## hexagonal K3Nb3Si2O13 (No. 190)
r2SCAN results
principal EFG component V_zz at the K site: -1.19 ×10²¹ V/m²
EFG asymmetry parameter η at the K site: 0.23
absolute value of eQV_zz/h at the potassium nucleus: 1.73 MHz
highest nuclear quadrupole resonance frequency of potassium: 0.872 MHz
principal EFG component V_zz at the Nb site: -5.34 ×10²¹ V/m²
EFG asymmetry parameter η at the Nb site: 0.20

## Si(100)/ScSi interface, with Ge segregation
r2SCAN with HSE06 band edges results
remark: this method failed its lab check
n-type barrier height: 0.25 eV
p-type barrier height: 0.86 eV

## rhombohedral scandium fluoride (No. 167), holes in the valence band
HSE06 + SOC results
remark: The holes are so heavy that they may hop rather than move in bands, which the calculation assumes
(S²σ/τ)_max at T = 300 K: 32 ×10¹⁰ W/(m K² s)
(S²σ/τ)_max at T = 600 K: 44 ×10¹⁰ W/(m K² s)
(S²σ/τ)_max at T = 900 K: 48 ×10¹⁰ W/(m K² s)

## monoclinic Zn4STe3 (No. 8)
sX-LDA results
calculated E_g^dir: 1.503 eV

## D022 VPt3 (I4/mmm), Si substituting for V, 1 in 8
PBEsol+DMFT results
largest local d moment surviving at long times in the paramagnet: 0.646 μ_B
maximum instantaneous local moment of a d shell: 1.975 μ_B

## orthorhombic ZrTi2Bi (No. 63)
r2SCAN results
largest atomic magnetic moment: 0.70 μ_B
μ_0M: 0.00 T
abs(P(E_F)): 0.00 %
energy change from FM to the most stable non-FM ordering: -25 meV per magnetic atom

## tetragonal TaNiAl2 (No. 123)
PET-OMat-S (machine-learned potential) results
lowest Γ-point phonon frequency excluding acoustic modes (imaginary reported as negative): 127.5 cm-1

## trigonal magnesium orthosilicate (Mg2SiO4) (No. 164)
r2SCAN results
bulk modulus: 125 GPa
lab value: Mg2SiO4 (forsterite (α)): bulk modulus 129 GPa (298 K, adiabatic)

## TaPb2 (Fddd), on the lattice of TaSn2
r2SCAN results
DOS near E_F (about ±0.4 eV): 0.468 states/eV per atom

## LiSc2Mg8 (C2/m)
r2SCAN results
ρ_calc: 1.96 g/cc
energy above the convex hull of competing phases: 26 meV per atom
crystal binding energy relative to isolated atoms: 2.13 eV/atom
density of states at the Fermi level: 0.60 per eV per atom

## CaVSb2O8 (Cmmm)
r2SCAN+U results
electron effective mass: 0.62 m_0

## hexagonal CaRh6Si4 (No. 187)
r2SCAN results
elastic tensor component C11: 322 GPa
elastic tensor component C12: 132 GPa
elastic tensor component C13: 164 GPa
elastic tensor component C33: 297 GPa
elastic tensor component C44: 109 GPa

## BaIrGa2 (P63/mmc), (10-10) surface, 7.4 Å film
vdW-DF-cx results
remark: doubtful: it includes the strain energy of another functional's geometry
specific surface energy: 1.2 J/m²

## triclinic KLi3Lu4Si4O16 (No. 1)
r2SCANh results
formation energy from the elements: -3.2 eV/atom

## orthorhombic Si2CGe (No. 42)
TM results
calculated bandgap energy: 0.0 eV

## C6H4O2NCl (P-1)
r2SCAN+rVV10 results
average volume per atom: 11 Å³ per atom
lab value: volume 11.01 Å³/atom (90 K, diffraction)